Calculations on tetragonal TiCo$_3$Al$_2$ (P4/mmm) with r²SCAN yield a net magnetic moment μ of 0.2 μ_B/atom.

Calculations on Mg3Ag2 (I4/mmm) with r²SCAN yield a free-carrier plasma energy without interband screening of 7.78 eV, a lowest volume plasmon energy E$_p$ of 9.11 eV, a Q$_{LSP}$ (−ε′/ε″) at 633 nm of 0.94, an absorptance averaged over the solar spectrum in the opaque limit of 21 %, a VLT (10 nm film) of 20 % and a bandwidth of hyperbolic dispersion of 0.00 eV.

With r2SCAN+rVV10 shifted to the HSE06 gap, we obtain for orthorhombic Na$_2$CaHgSb$_2$ (Pmc2$_1$) a n$_a$(589 nm) of 3.98, a refractive index n$_b$ at 589 nm of 4.42 and a c-axis refractive index at 589 nm of 4.58.

With the Bethe-Salpeter equation (on r2SCAN's bands), we obtain for triclinic Rb$_6$PtGe$_2$S$_8$ (P$\bar{1}$) an E$_b$^BSE (lowest singlet exciton) of 1.471 eV, a first bright exciton energy above S$_1$ of 1381 meV, an E(first non-dark singlet) − E(S$_1$) of 967 meV, a total oscillator strength of the first bright excitonic transition of 0.11 per nm³, an oscillator strength of the first bright exciton along its strongest polarization direction of 0.3 per nm³ and a singlet–triplet exchange splitting of the lowest exciton of 407.4 meV.

Calculations on a-Y–Si–O–N (36 at.% Y, 7.4 at.% Si, 32.3 at.% O and 24.3 at.% N) with r2SCAN+rVV10 (remark: a learned potential made the glass) yield a glass-limit thermal conductivity at 300 K from Cahill's formula of 0.98 W/(m·K), a Cahill–Pohl κ$_{min}$(T → ∞) of 1.1 W/(m·K), a longitudinal acoustic velocity of 5.89 km/s and a transverse sound velocity v$_t$ of 3.06 km/s.

Calculations on orthorhombic Nb$_5$Pt (Cmmm) with MACE-MPA-0 (machine-learned potential) yield a bulk elastic modulus of 202 GPa.

With PBEsol, we obtain for cubic Fe$_3$Al (Fm$\bar{3}$m) ((111) in-plane biaxial strain of -1%) a cell volume per atom of 11 Å^3/atom.

In experiments on MnRu2Sb (Fm-3m), the ordered moment is 4.4 μB (for Mn, neutron diffraction). Calculations on Heusler MnRu$_2$Sb with r²SCAN yield a N(E) within ~0.4 eV of E$_F$ of 0.541 states/eV per atom, a spin polarization P close to the Fermi level of 83.00 % and a maximum local spin moment of 3.844 μ_B.

Calculations on hexagonal Zr$_6$IrSb$_2$ (P$\bar{6}$2m) with PBEsol yield a N(E) within ~0.4 eV of E$_F$ of 0.806 states/eV per atom, a modulus of rigidity (Hill average) of 66.31 GPa, a Young's modulus (Voigt–Reuss–Hill average) of 170.1 GPa, an elastic tensor component C$_{11}$ of 216.1 GPa, an elastic tensor component C$_{12}$ of 98.14 GPa and an elastic tensor component C$_{13}$ of 89.08 GPa.

With HSE06, we obtain for NbHfSr2O6 (Fm-3m) a calculated spin-resolved band gap (one channel) of 4.62 eV.

Calculations on Zr5Al2Sn (I4/mcm) with r²SCAN yield a calculated E$_g$ (with SOC) of 0.00 eV.

With r²SCAN, we obtain for trigonal SrCaAg$_2$As$_2$ (P$\bar{3}$m1) a bulk elastic modulus of 58 GPa.